PET-OMat-S (machine-learned potential) predicts that SrAu2GeSn (Imm2, orthorhombic) has a lowest optical phonon frequency at Γ (imaginary shown as negative) of 27.65 cm-1.
PET-MAD-S 1.6 (machine-learned potential) gives Ba2Zn4Bi3P (C222, orthorhombic) (+3% (001) biaxial strain) (remark: doubtful: it relaxed to a cell whose proportions differ from the given one's by over 8%) a lowest optical phonon frequency at Γ (imaginary shown as negative) of 26.25 cm-1.
hybrid DFT (HSE06) gives In2AlP2Sb (P3m1, trigonal) a lowest optical phonon frequency at Γ (imaginary shown as negative) of 42.51 cm-1.
hybrid DFT (HSE06) gives TaNiCuSi2 (I-4m2, tetragonal) a lowest optical phonon frequency at Γ (imaginary shown as negative) of 142.9 cm-1.
AM05 gives rock-salt zirconium mononitride (Fm-3m, cubic) (-0.8% (111) biaxial strain) a lowest optical phonon frequency at Γ (imaginary shown as negative) of 505.8 cm-1.
MACE-MPA-0 (machine-learned potential) predicts that InAlS2 (C2/c) has a lowest optical phonon frequency at Γ (imaginary shown as negative) of 34.98 cm-1.
DFT-PBEsol predicts that Hf5Cd (P4/mmm) (+2% uniaxial strain along [100]) has a lowest optical phonon frequency at Γ (imaginary shown as negative) of 53.13 cm-1.
PET-OMat-S (machine-learned potential) gives Zr2Ir (I4/mcm, tetragonal) (+4.5% [100]/[001] shear strain) a lowest optical phonon frequency at Γ (imaginary shown as negative) of 88.64 cm-1.
DFT-PBEsol predicts that BaGaN (P4/nmm, tetragonal) has a lowest optical phonon frequency at Γ (imaginary shown as negative) of 23.82 cm-1.
DFT (r2SCAN) gives ordered Ga0.75Al0.25N (R3m, rhombohedral) (-1.6% strain applied along the [11-20] axis) a lowest optical phonon frequency at Γ (imaginary shown as negative) of 105.5 cm-1.
PET-OMAD-S (machine-learned potential) gives beta-TiCu3 (-0.5% strain applied along the [100] axis) a lowest optical phonon frequency at Γ (imaginary shown as negative) of 108.9 cm-1.
DFT-PBEsol gives WRh2 (Cmcm, orthorhombic) a lowest optical phonon frequency at Γ (imaginary shown as negative) of 95.31 cm-1.
DFT-PBEsol gives half-Heusler LuNiSb (F-43m) a lowest optical phonon frequency at Γ (imaginary shown as negative) of 161.4 cm-1, an average lattice thermal conductivity at 300 K of 12.10 W/mK and an orientation-averaged phonon thermal conductivity at 300 K for isotopically pure material of 12.30 W/mK. In experiments on it, the thermal conductivity is 5.9 W/(m K) (polycrystal, 300 K, less the electrons' part, laser flash).
PET-OMat-S (machine-learned potential) predicts that Na2CdI4 (I-42m) has a lowest optical phonon frequency at Γ (imaginary shown as negative) of 19.73 cm-1.
PET-MAD-S 1.6 (machine-learned potential) gives CaTiPt2Al (I-4m2, tetragonal) a lowest optical phonon frequency at Γ (imaginary shown as negative) of 105.3 cm-1.
MACE-MPA-0+D3(BJ) (machine-learned potential) gives KIrTe2 (P63/mmc) a lowest optical phonon frequency at Γ (imaginary shown as negative) of 26.50 cm-1.
DFT (r2SCAN) predicts that antiperovskite Mn3ZnN (Pm-3m) has a lowest optical phonon frequency at Γ (imaginary shown as negative) of 156.7 cm-1.
hybrid DFT (HSE06) predicts that AuAlS2 (P2/c, monoclinic) (+1.5% strain applied along the [001] axis) has a lowest optical phonon frequency at Γ (imaginary shown as negative) of 45.85 cm-1.
PBEsol+D3 predicts that LiAuH2 (R-3m, rhombohedral) has a lowest optical phonon frequency at Γ (imaginary shown as negative) of 267.2 cm-1.
SevenNet-0 (machine-learned potential) gives LiFe2IO6 (R3, rhombohedral) a lowest optical phonon frequency at Γ (imaginary shown as negative) of 88.97 cm-1.
DFT (r2SCAN) predicts that BaB2SiS6 (P1, triclinic) has a lowest optical phonon frequency at Γ (imaginary shown as negative) of 81.56 cm-1, a mean high-frequency relative permittivity of 5.447 and a direction-averaged n(0) of 2.334.
DFT (r2SCAN) predicts that KS (dipotassium disulfide) (Immm, orthorhombic) has a lowest optical phonon frequency at Γ (imaginary shown as negative) of 97.27 cm-1, a mean high-frequency relative permittivity of 2.761 and a direction-averaged n(0) of 1.662.
DFT-PBEsol gives CuYGe (P63mc) (on the lattice of CuYSn) a lowest optical phonon frequency at Γ (imaginary shown as negative) of 79.03 cm-1.
DFT (r2SCAN) predicts that Ta2ZnAl (Amm2, orthorhombic) (+3% (001) biaxial strain) has a lowest optical phonon frequency at Γ (imaginary shown as negative) of 71.27 cm-1.